Values from experiment

composition	cell volume V (experimental)
Eu2CdAs2 (Cmc21, 20 atoms per cell, single crystal, single-crystal X-ray diffraction)	561.1 Å³, or 28.06 Å³ per atom
Al2Be3Si6O18 (beryl, P6/mcc, 58 atoms per cell)	678 Å³, or 11.69 Å³ per atom
HoB2 (P6/mmm, Z = 1, polycrystal, powder X-ray diffraction)	35.61 Å³, or 11.87 Å³ per atom
LaNiO3 (R-3c, hexagonal axes, 30 atoms per cell, diffraction)	337.4 Å³, or 11.25 Å³ per atom
ErP (Fm-3m, 8 atoms per cell)	175.1 Å³, or 21.89 Å³ per atom
Fe3S4 (R-3m, hexagonal axes, 21 atoms per cell, single crystal, single-crystal X-ray precession photographs)	359.8 Å³, or 17.13 Å³ per atom
CuZnAs (cubic, F-43m, 12 atoms per cell)	202.5 Å³, or 16.87 Å³ per atom
V2O3 (R-3c, hexagonal axes, Z = 6, diffraction at ambient pressure)	297.4 Å³, or 9.91 Å³ per atom
U3Si (tetragonal face-centered, I4/mcm, 16 atoms per cell)	314.6 Å³, or 19.66 Å³ per atom
CuFe2O4 (spinel, Fd-3m, 56 atoms per cell, quenched)	586.4 Å³, or 10.47 Å³ per atom
Tb4Te3N2 (Pnna, 36 atoms per cell)	932.1 Å³, or 25.89 Å³ per atom
Eu2Ga3Ir (P63/mmc, 12 atoms per cell, 293 K, Guinier X-ray powder diffraction)	242.7 Å³, or 20.23 Å³ per atom